DFT results

Pb2O(O2) (Pcc2, orthorhombic)
functional: r2SCAN meta-GGA
net magnetization: 0.0 μB/atom

rock-salt strontium monotelluride, (001) in-plane biaxial strain of -0.8%
functional: GW (G0W0@PBE)
calculated smallest valence-to-conduction band gap at the same k-point: 3.540 eV
measured: unstrained SrTe (Fm-3m): smallest direct gap = 3.6 eV (optical spectroscopy)

hcp Re (P63/mmc), at 8 GPa
functional: LAK
DOS near EF (about ±0.2 eV): 0.748 states/eV per atom
⟨vF⟩: 5.806 10⁵ m/s

CdMnSe2 (Cm, monoclinic)
functional: HSE06 hybrid DFT
calculated largest energy gap near the Fermi level: 2.084 eV
calculated energy of the lowest unoccupied state relative to the highest occupied state: 2.084 eV
maximum local spin moment: 4.397 μB

Ba2GdAlO5 (P2_1/m, monoclinic)
functional: r2SCAN meta-GGA
maximum atomic magnetic moment μ_max: 6.81 μB
saturation magnetization: 0.00 T
E(lowest non-FM order) − E(FM): -1 meV per magnetic atom

CsBaIF2 (I4mm, tetragonal)
functional: r2SCAN meta-GGA
density: 4.59 g/cm^3
energy relative to competing phases: 96 meV atom⁻¹
cohesive energy: 4.27 eV per atom

rock-salt lead(II) selenide (Fm-3m, cubic), (001) in-plane biaxial strain of +2%
functional: PBE+rVV10L
total energy per atom referenced to zero strain: 9.040 meV atom⁻¹
mean in-plane stress (negative in compression): 2.383 GPa

KLaO2 (P4/nmm)
functional: r2SCAN+rVV10
minimum optical vibrational frequency: 64 cm-1
maximum zone-center phonon frequency with LO-TO splitting: 616 cm-1
total hyperbolic bandwidth: 288 cm-1

beta-elemental tin, P = 4 GPa
functional: DFT (PBEsol)
volume: 25 Å^3/atom
measured: Sn (I41/amd) at ambient pressure: volume = 27.05 Å³/atom (diffraction)

stannous oxide (SnO) (P2_1/c, monoclinic)
functional: HSE06 hybrid DFT
calculated electronic band gap: 1.9 eV
measured: SnO (P4/nmm): band gap = 0.7 eV

LiTiTe2 (P-3m1, trigonal)
functional: r2SCAN+rVV10
remark: the magnetic order is undecided
net magnetization: 0.2 μB/atom

LaAgBi2 (P4/nmm, tetragonal)
functional: r2SCAN meta-GGA
density: 9.65 g/cm^3
density of states at the Fermi energy: 0.366 per eV per atom

RbInS2 (I4/mcm, tetragonal)
functional: r2SCAN meta-GGA
lowest q = 0 optical phonon frequency ν_opt (minus sign if imaginary): 62.28 cm-1
one-third of the trace of the high-frequency dielectric tensor: 4.355
static refractive index n(0) averaged over directions: 2.087
birefringence (ne − no): 0.281

Au2CrF7 (C2/m)
functional: r2SCAN+U
volume: 16 Å^3/atom

TlBiTi2O6 (R3m, rhombohedral)
functional: r2SCAN meta-GGA
net magnetization: 0.0 μB/atom

monoclinic cupric fluoride
functional: r2SCAN, with faces that a learned potential relaxed and DFT didn't
E_f (5 nm NP, from slabs relaxed by MLIP, not DFT): -1.780 eV per atom

GaBPSb (P3m1, trigonal)
functional: MACE-MPA-0+D3(BJ) (machine-learned potential)
elastic stiffness constant C44: 29.93 GPa
isotropic Poisson ratio (VRH): 0.288
calculated Vickers hardness (empirical relation): 6.064 GPa
aggregate compressional wave velocity VP: 5.183 km s⁻¹
vt (polycrystal): 2.826 km s⁻¹
Debye temperature (elastic): 350.1 K

ZrWC2 (R-3m, rhombohedral), nonmagnetic calculation
functional: DFT (PBE)
volume: 12 Å^3/atom

LiYPt2As2 (P6_3/mmc, hexagonal)
functional: PBEsol with the coupling to phonons
electronic specific heat coefficient γ: 8.41 mJ/(mol K²)

spinel GeSi2N4
functional: HSE06 hybrid DFT
calculated electronic band gap: 4.8 eV

MnTaO3F (Pc, monoclinic)
functional: r2SCAN+U
largest altermagnetic band splitting: 0.17 eV
average altermagnetic (AM) splitting of opposite-spin bands: 0.061 eV
energy of the lowest non-altermagnetic order relative to the lowest altermagnetic order: 1.1 meV per magnetic atom

rock-salt calcium monotelluride (Fm-3m, cubic)
functional: HSE06 hybrid DFT
E_form: -1.8 eV per atom
measured: formation enthalpy = -263.6 kJ/mol (B1, 298.15 K)

aluminium arsenide (AlAs), +1.5% strain applied along the [110] axis
functional: GLLB-SC
calculated smallest valence-to-conduction band gap at the same k-point: 3.156 eV
measured: unstrained AlAs (zincblende, F-43m): smallest direct gap = 3.14 eV (300 K, transmission)

carbon (C), two-dimensional (2D) nanosheet, uniaxially strained by -3% along a shortest lattice vector
functional: GFN1-xTB (tight binding)
total energy per atom referenced to zero strain: 26.78 meV atom⁻¹
2D uniaxial stress σ (positive in tension): -11.13 N/m

WMoS2Se2 (Cm, monoclinic), two-dimensional (2D) nanosheet, 2 layers thick
functional: PBE+D3(BJ)
energy of cleavage: 0.6 J/m²

MoTcFeB2 (Cmmm)
functional: r2SCAN meta-GGA
volume: 10 Å^3/atom

InVCl2F2 (P4/mmm, tetragonal)
functional: r2SCAN+U
FM stabilisation energy with both spin configurations on a common structure: -21.1 meV per magnetic atom
shift in FM stabilisation energy relative to antiparallel order for each 1% of volume expansion: 0.73 meV per magnetic atom
local moment size ratio mFM/m_AFM: 1.01
relative volume difference between parallel and antiparallel spin alignments (parallel minus antiparallel): 0.19 %
absolute value of the change in E(↑↓) − E(↑↑) for a volume expansion of 1%: 0.73 meV per magnetic atom
abs(ΔV/V) required for degeneracy of the parallel and antiparallel spin configurations: 28.0 %

AlBNP (P3m1, trigonal)
functional: DFT (PBEsol)
E_form: -0.8 eV per atom

LiNi2Si (Fm-3m, cubic)
functional: DFT-LDA
net magnetization: 0.0 μB/atom

HfZrSe4 (I-4m2, tetragonal)
functional: DFT (PBEsol)
lowest q = 0 optical phonon frequency ν_opt (minus sign if imaginary): -52.75 cm-1

MgCdZn2O4 (Amm2, orthorhombic)
functional: PBEsol+U
formation energy referenced to the Cmmm phases of MgZnO2 and CdZnO2: 15.45 meV atom⁻¹

lithium tetrahydridogallate (LiGaH4) (P-43m, cubic)
functional: r2SCAN+rVV10
E_form: -0.1 eV per atom